DFT results

Crystal; Space group; System; Theory; Result; experiment
LiBaPt; P-6m2; -; r2SCAN; volume per atom 25.7 A^3/atom; -
NaCa3SiAs; R3m; temperature: 300; Boltzmann equation in PET-MAD, on a structure that the potential relaxed and DFT didn't; "average phonon thermal conductivity at 300 K from Boltzmann transport with an ML potential 3.84 W/(m K); κ_L along the highest-κ_L direction (BTE, MLIP, 300 K) 3.86 W/(m K); smallest principal value of the MLIP-based BTE lattice thermal conductivity tensor at 300 K 3.80 W/(m K); lattice thermal conductivity anisotropy ratio κ_max/κ_min at 300 K (BTE, machine-learned potential) 1.02; isotropic average of κ_l at 300 K in the absence of isotopic disorder (MLFF-based Boltzmann transport calculation) 3.87 W/(m K); mode-averaged relative phonon linewidth ⟨Γ/ω⟩ (MLFF + BTE, 300 K) 1.9 %"; -
ZrNbSi; I4/mmm; -; r2SCAN; heat of formation -0.80 eV/atom; -
BiGe2InTe5; P3m1; -; HSEsol; calculated lowest direct bandgap 0.967 eV; -
Ti3Ni20B6; Fm-3m; -; r2SCAN; "ρ_calc 8.09 g cm⁻³; decomposition energy ΔE_d (compound minus competing phases) -20 meV atom⁻¹; cohesive energy per atom 5.40 eV/atom; N(E_F) 0.72 per eV per atom"; -
Au2SO4; C222; -; PBE; "Fröhlich electron–LO-phonon coupling constant α for the conduction band 0.78; binding energy of the large electron polaron 53.8 meV; dimensionless Fröhlich parameter α (holes) 0.84; large-polaron binding energy E_p (holes) 59.8 meV; high-frequency dielectric constant ε_∞ used in the polaron model 3.50; total (electronic + ionic) dielectric constant used for polaron modeling 4.3"; -
KSCN; Cm; -; HSE06; calculated VBM–CBM gap 5.54 eV; -
ScTi2N2; Immm; -; r2SCAN; volume per atom 12.3 A^3/atom; -
CsBiTa2O7; Pmc2_1; -; HSE06; heat of formation -2.44 eV/atom; -
sphalerite-type CdSe; -; -; PBEsol; "lattice parameter along the a axis 6.090 Å; ρ_calc 5.628 g cm⁻³; mean nearest-neighbour distance 2.637 Å; min. Cd–1NN distance 2.637 Å; d_max from Cd to its first coordination shell 2.637 Å"; a = 6.05 Å (sphalerite, 298 K), density 5.66 g/cm³ (zinc blende)
Cs2AgCdCl6; I4/mmm; -; r2SCAN; volume per atom 29.1 A^3/atom; -
rock-salt CaO; Fm-3m; +3.6% biaxial strain in the (001) plane; r2SCAN; volume per atom 14.7 A^3/atom; unstrained CaO (Fm-3m): volume 13.91 Å³/atom (diffraction)
YRu2Si2; I4/mmm; -; r2SCAN; "solar absorptance α_s (flat surface) 48 %; −Re(ε)/Im(ε) at a wavelength of 633 nm 0.00; reflectivity R(λ = 633 nm) 47 %; light transmittance τ_v of a layer of thickness 10 nm under daylight illumination 30 %; polarised reflectance contrast ΔR at 633 nm 0 points; second-highest principal plasma energy divided by the highest 0.77"; -
PdF3; R-3; -; PBE; calculated minimum direct band gap 0.29 eV; -
YbAu; Pm-3m; -; PBEsol with the coupling to phonons; electronic specific heat coefficient γ 5.09 mJ/(mol K²); -
Pd3In2Bi4; P4/mmm; -; r2SCAN; heat of formation -0.29 eV/atom; -